{"formula": "FeC3O3S", "sg": "P-1", "xc": "r2SCAN+rVV10", "atomic volume [Å³/atom]": 15.9, "measured": "volume 17.12 Å³/atom (180 K, diffraction)"}
{"formula": "beta-barium pentafluoroaluminate", "xc": "r2SCAN", "average electron effective mass [m0]": 0.55}
{"formula": "CdZn4Se4S", "sg": "Imm2", "case": "hole carriers", "xc": "r2SCAN + SOC", "600 K Seebeck coefficient when doped to 1e+18 carriers per cubic centimeter [μV K⁻¹]": 613, "600 K Seebeck coefficient when doped to 1e+19 carriers per cubic centimeter [μV K⁻¹]": 416, "600 K Seebeck coefficient when doped to 1e+20 carriers per cubic centimeter [μV K⁻¹]": 230, "600 K Seebeck coefficient when doped to 1e+21 carriers per cubic centimeter [μV K⁻¹]": 95}
{"formula": "Sr6Cr9O2S22", "sg": "R-3", "xc": "r2SCAN", "per-axis rms displacement of Sr atoms from equilibrium at 298 K [Å]": 0.136, "per-axis rms displacement of Cr atoms from equilibrium at 298 K [Å]": 0.102, "per-axis rms displacement of O atoms from equilibrium at 298 K [Å]": 0.121, "per-axis rms displacement of S atoms from equilibrium at 298 K [Å]": 0.113}
{"formula": "EuMoO4F", "sg": "P21/c", "case": "(001) face, terminated by O over F (out of OF), O (out of OF) and Mo", "xc": "r2SCAN", "surface energy per unit area [J m-2]": 0.59}
{"formula": "MnP-type PdGe", "sg": "Pnma", "case": "Ge and Pd on each other's sites, charge: 0", "xc": "r2SCAN", "ΔE for site exchange of a nearby atom pair [eV]": 2.01}
{"formula": "K3AlO3", "sg": "C2/m", "case": "electron carriers", "xc": "r2SCAN + SOC", "600 K Seebeck coefficient when doped to 1e+18 carriers per cubic centimeter [μV K⁻¹]": -484, "600 K Seebeck coefficient when doped to 1e+19 carriers per cubic centimeter [μV K⁻¹]": -289, "600 K Seebeck coefficient when doped to 1e+20 carriers per cubic centimeter [μV K⁻¹]": -117}
{"formula": "InAlSb2", "sg": "R3m", "xc": "r2SCAN+rVV10 and r2SCAN", "Fröhlich polaron coupling constant for holes": 0.128, "stabilisation energy of the hole polaron [meV]": 3.4, "hole polaron effective mass [m0]": 0.28, "⟨ħω_LO⟩ [meV]": 27}
{"formula": "TmRh2Ge2", "sg": "I4/mmm", "xc": "r2SCAN", "B_0 [GPa]": 151}
{"formula": "Ti4Mn3Fe", "sg": "P4/mmm", "case": "+1% biaxial strain in the (100) plane", "xc": "r2SCAN", "c lattice constant [Å]": 11.98, "density [g/cm³]": 6.528, "average nearest-neighbor distance [Å]": 2.571, "shortest center-to-vertex distance in the Mn coordination polyhedron [Å]": 2.567, "maximum distance from Mn to its first-shell neighbors [Å]": 2.579, "relative change in the (100) interplanar spacing [%]": -0.661}
{"formula": "columbite-type magnesium metavanadate", "case": "at 300 K", "xc": "r2SCAN", "median mean free path of heat-carrying phonons [nm]": 18, "median group velocity of heat-carrying phonons [km s⁻¹]": 3.8, "median relaxation time of heat-carrying phonons [ps]": 4.2}
{"formula": "WMo4Al", "sg": "C2/m", "xc": "r2SCAN", "reflectivity (450 nm) [%]": 57, "reflectivity (550 nm) [%]": 59, "reflectivity (633 nm) [%]": 59, "reflectivity (650 nm) [%]": 59}
{"formula": "zinc-blende GaSb", "sg": "F-43m", "xc": "r2SCAN+rVV10", "net spin moment [μB per atom]": 0.00}
{"formula": "Tl2AcSbS4", "sg": "Imma", "case": "recoil-free γ-ray resonance absorption by antimony-121", "xc": "r2SCAN+rVV10", "antimony isomer shift referenced to InSb [mm/s]": -8.32, "eQV_zz(Sb) [mm/s]": 1.03, "Sb-site V_zz [×10²¹ V/m²]": -2.34, "EFG asymmetry parameter η at the Sb site": 0.90}
{"formula": "CuC4ONH7Cl", "sg": "C2/m", "case": "(110) surface, ending in O over H", "xc": "r2SCAN+rVV10", "out-of-plane displacement of outer oxygen atoms (positive away from the slab centre) [Å]": 0.02}
{"formula": "P63/mmc InGaO3 (0001) covered by R-3 MgPSe3 (0001)", "xc": "r2SCAN+rVV10 with HSE06 band edges", "VBO (film relative to the substrate) [eV]": 1.07, "CBO (film relative to the substrate) [eV]": 0.779}
{"formula": "TiNb4", "sg": "I4/m", "xc": "PBEsol", "DOS within ~0.2 eV of E_F [states/eV per atom]": 1.573}
{"formula": "tavorite-type lithium vanadium fluorophosphate", "xc": "r2SCAN+U+rVV10", "density [g/cm³]": 3.32, "energy relative to the most stable decomposition products [meV/atom]": -5}
{"formula": "LiCo2TeO6", "sg": "P1", "xc": "r2SCAN+U", "enthalpy of formation [eV atom⁻¹]": -1.38}
{"formula": "AlRhO3", "sg": "R3c", "xc": "a fit to the RPA's screening (on r2SCAN's bands)", "screening parameter μ [Å⁻¹]": 1.46}
{"formula": "SrCaGe", "sg": "Pnma", "xc": "r2SCAN", "Sr-site V_zz [×10²¹ V/m²]": 2.89, "EFG asymmetry parameter η at the Sr site": 0.56, "Sr NQCC (absolute value) [MHz]": 21.3, "highest NQR transition frequency for Sr [MHz]": 3.47, "Ca-site V_zz [×10²¹ V/m²]": 0.81, "EFG asymmetry parameter η at the Ca site": 0.40}
{"formula": "NaLiThBr6", "sg": "P-31c", "xc": "r2SCAN+rVV10 shifted to the HSE06 gap", "ordinary index n_o at 589 nm (E ⊥ c)": 1.87, "n (E ∥ c, λ = 589 nm)": 1.85}
{"formula": "NbW3Se7Te", "sg": "P3m1", "xc": "rVV10", "C33 [GPa]": 56.26, "C44 [GPa]": 12.60, "isotropic Poisson ratio (VRH)": 0.272}
{"formula": "ZnAl10O16", "sg": "R3m", "xc": "HSE06", "calculated energy band gap [eV]": 6.43}